Simulation summary

In experiments on NaF (Fm-3m), the formation enthalpy is -575.4 kJ/mol (298 K, NIST-JANAF thermochemical tables). At the DFT (r2SCAN) level, sodium fluoride (P6₃/mmc, no. 194) shows a ΔE_f of -2.9 eV/atom.

At the MACE-MPA-0+D3(BJ) (machine-learned potential) level, SrCaSb (I4/mmm, no. 139) (6 GPa) shows a lowest zone-centre optic mode frequency (negative when imaginary) of 65.77 1/cm.

At the r2SCAN-L level, a tantalum atom occupying an aluminum lattice site (Ta_Al) (site 2 of 2) in D022 vanadium trialuminide (1 out of 27) shows a substitutional energy of 1.6 eV.

At the DFT (r2SCAN) level, a (110) slab of Ru₃Al₂B₂ (Cmmm, no. 65) (outermost layer Al, subsurface B) shows a work function φ of 4.5 eV.

At the r2SCAN with HSE06 band edges level, a zirconium vacancy (V_Zr) in Ba₂PtZrO₆ (Fm3̄m, no. 225) (at the allowed chemical potentials that minimize its formation energy) (remark: further charges may be stable) shows a formation energy (E_F = E_g/2) of 1.56 eV.

According to DFT (r2SCAN), SrPd2As2 (I4/mmm) has a ΔE_f of -0.8 eV/atom.

At the r2SCAN+rVV10 level, Cs₃Lu₂Cl₉ (R3̄c, no. 167) shows an in-plane (ab) hole effective mass of 5.0 m₀ and a c-axis hole effective mass of 3.8 m₀.

According to rVV10, ZrTaSe2Te2 (P-3m1) (at 1 GPa) has an atomic volume of 26 Å³ per atom.